GdSCl in P4/nmm, no. 129 was studied in HSE06, where its net magnetic moment equals 2.33 μB/atom. Experimentally, unstrained TaNO (P21/c) has a highest zone-centre phonon of 835 cm⁻¹ (powder, Raman at ambient conditions). anatase-type TaNO (ε_biax = -4.5% in the (001) plane, all other strains zero) was studied in PBEsol (remark: without LO-TO splitting), where its highest zone-center phonon frequency equals 877 cm-1. Within HSE06, Cl on O's site in Lu2WO6 in P212121 (site 4a at 0.18 0.64 0.82) is found to have a transition level above valence band (+1/0) of 3.78 eV and a transition level below conduction band (+1/0) of 1.19 eV. Within HSE06+SOC, holes in LaP7 in P2_1/c, no. 14 is found to have a Seebeck coefficient at 600 K (doping 1e+18 per cm³) of 703 μV/K, a Seebeck coefficient at 600 K (doping 1e+19 per cm³) of 505 μV/K, a Seebeck coefficient at 600 K (doping 1e+20 per cm³) of 308 μV/K and a Seebeck coefficient at 600 K (doping 1e+21 per cm³) of 120 μV/K. Electrons in CaIr2P2 in P3221 was studied in r²SCAN+SOC (remark: The undoped crystal's own electrons and holes change the coefficient by 10 μV/K or more up to 10¹⁸ per cm³ at 300 K, up to 10¹⁹ at 600 K and up to 10²⁰ at 900 K, and the second set's often at heavier doping and lower temperature too. Those values hang on the gap, and on giving electrons and holes the same relaxation time. r2SCAN usually makes a gap too narrow. HSE06 gives these bands a gap of 0.57 eV), where its Seebeck coefficient at 900 K (doping 1e+18 per cm³) equals -64 μV/K, its Seebeck coefficient at 900 K (doping 1e+19 per cm³) equals -83 μV/K, its Seebeck coefficient at 900 K (doping 1e+20 per cm³) equals -207 μV/K and its Seebeck coefficient at 900 K (doping 1e+21 per cm³) equals -161 μV/K. The O 1s XPS peak of Ni4Nb2O9 in Pbcn, no. 60 (reference: IrO2, in space group 136) was studied in r2SCAN, where its binding energy from the valence band top equals 529.10 eV, its binding energy shift equals -0.90 eV, its initial state part of the shift equals -2.01 eV and its screening part of the shift equals 1.11 eV. Within r2SCAN, the O_i-O_i complex in 4H-carborundum in P6_3mc, no. 186 is found to have a metastable transition level above valence band (+1/0) of 0.06 eV and a metastable transition level above valence band (-1/-2) of 0.78 eV. Within r2SCAN, Zr2Pt9Ag in P4/mmm, no. 123 is found to have an electrons per atom (filled shells, Zr 4d) of 2.9, a band centre from the Fermi level (filled shells, Zr 4d) of -3.71 eV, an electrons per atom (filled shells, Pt 5d) of 9.0, a band centre from the Fermi level (filled shells, Pt 5d) of -3.37 eV, an electrons per atom (filled shells, Ag 4d) of 9.8 and a band centre from the Fermi level (filled shells, Ag 4d) of -4.26 eV. C10H6O6 in C2/c, no. 15 (pressurized to 1.5 GPa) was studied in r²SCAN+D4, where its calculated band gap equals 2.42 eV. Within r2SCAN, Hf10Si7 in P-31m, no. 162 is found to have an elastic constant (C11) of 288 GPa, an elastic constant (C12) of 93.1 GPa, an elastic constant (C13) of 74.0 GPa, an elastic constant (C33) of 268 GPa, an elastic constant (C44) of 81.8 GPa and an elastic constant (C15) of 17.6 GPa. Within r2SCAN, MoSi15C16 in I-43m is found to have a largest atomic moment of 0.98 μB, a magnetisation of 0.00 T and a lead of parallel spins over the best other order of -2 meV per magnetic atom. Within r2SCAN, Hf4MnRu5 in P4/mmm, no. 123 is found to have an electrons per atom (filled shells, Hf 5d) of 2.9, a band centre from the Fermi level (filled shells, Hf 5d) of -2.81 eV, an electrons per atom (filled shells, Mn 3d) of 5.4, a band centre from the Fermi level (filled shells, Mn 3d) of -2.74 eV, an electrons per atom (filled shells, Ru 4d) of 7.4 and a band centre from the Fermi level (filled shells, Ru 4d) of -2.48 eV. AgCuF3 in P6_3/mmc, no. 194 was studied in r2SCAN, where its energy above hull equals 56 meV/atom, its cohesive energy equals 3.40 eV/atom and its density equals 5.45 g/cm³. Within r²SCAN+SOC, holes in Bi2MgHfO6 in R3, no. 146 is found to have a Seebeck coefficient at 900 K (doping 1e+18 per cm³) of 862 μV/K, a Seebeck coefficient at 900 K (doping 1e+19 per cm³) of 663 μV/K, a Seebeck coefficient at 900 K (doping 1e+20 per cm³) of 464 μV/K and a Seebeck coefficient at 900 K (doping 1e+21 per cm³) of 264 μV/K. Rb2PdF6 in P6_3mc, no. 186 was studied in r2SCAN, where its isochoric specific heat at 298 K equals 0.491 J/(g K). Sc3Au11 in Immm, no. 71 was studied in r2SCAN, where its plasma frequency equals 4.03 eV, its rms Fermi velocity equals 5.02 ×10⁵ m/s, its resistivity times mean free path equals 16.6 ×10⁻¹⁶ Ω m², its lowest plasma frequency equals 3.79 eV, its highest plasma frequency equals 4.33 eV and its resistivity times mean free path along best axis equals 15.0 ×10⁻¹⁶ Ω m². CaRuIrP2 in P3_221, no. 154 was studied in r2SCAN, where its unscreened plasma energy of free electrons equals 1.92 eV, its least unscreened plasma energy over polarisations equals 1.45 eV, its lowest plasmon equals 19.42 eV, its sunlight absorbed by an opaque piece equals 53 %, its daylight through a 10 nm film equals 24 % and its width of hyperbolic range equals 0.00 eV. BaGeB2Se6 in P1, no. 1 (for T = 300 K) was studied in r2SCAN, where its median free path (heat carriers) equals 35 nm, its median speed (heat carriers) equals 2.0 km/s and its median lifetime (heat carriers) equals 15 ps. Within r2SCAN, VCoNiPt in Pmmm, no. 47 is found to have a formation energy of -0.28 eV/atom. Within HSE06, the Sn_Zn-Al_Zn complex in zinc monoxide is found to have a binding energy (positive if they attract) (Al_Zn(+1) + Sn_Zn(+2) → Al_Zn–Sn_Zn(+3)) of -0.78 eV and a binding energy (positive if they attract) (Al_Zn(+1) + Sn_Zn(+1) + e⁻ → Al_Zn–Sn_Zn(+1)) of 0.05 eV. CdNpTiO6 in P-31c, no. 163 was studied in r²SCAN+U, where its volume equals 13.1 Å³/atom. Within r²SCAN+U, Cs3U2SCl10 in I4/mmm, no. 139 is found to have a volume of 36.9 Å³/atom. Within r2SCAN, Ba2AgZn5 in Cmcm, no. 63 is found to have a nearest neighbours (Zn–Zn) of 2.55 Å, a nearest neighbours (Ag–Zn) of 2.75 Å and a nearest neighbours (Ba–Zn) of 3.36 Å. Within r²SCAN+SOC, conduction electrons in K3Ag3As2 in R-3m, no. 166 is found to have a highest power factor over relaxation time (300 K) of 9.7 ×10¹⁰ W/(m K² s), a highest power factor over relaxation time (600 K) of 31 ×10¹⁰ W/(m K² s) and a highest power factor over relaxation time (900 K) of 53 ×10¹⁰ W/(m K² s).